delafossite CuFeO2 (R-3m): theory against experiment

Heat capacity at 300 K. Calculations give 79.6 J/(K mol CuFeO2) with r2SCAN+U, quasi-harmonic to first order, at constant pressure, with the electrons' part, if any. In the lab it is 19.13 cal/(mol K) (heat capacity, 298 K) and 80 J/(mol K) (heat capacity, 298 K).

Lattice constant a. Calculations give 3.06 Å with GGA-PBE, 3.024 Å with PBE+D3, 3.029 Å with r2SCANh, 3.134 Å with vdW-DF2, 3.111 Å with BLYP, 3.018 Å with r²SCAN, 3.018 Å with r2SCAN+D4, 3.04 Å with r2SCAN+U, 3.02 Å with revPBE+D3, 3.081 Å with B3LYP, 3.078 Å with LAK, 3.016 Å with r2SCAN+D3, 3.091 Å with PBE+U and 3.014 Å with revTPSS. Experiment gives 3.03 Å (delafossite) and 3.035 Å (single crystal).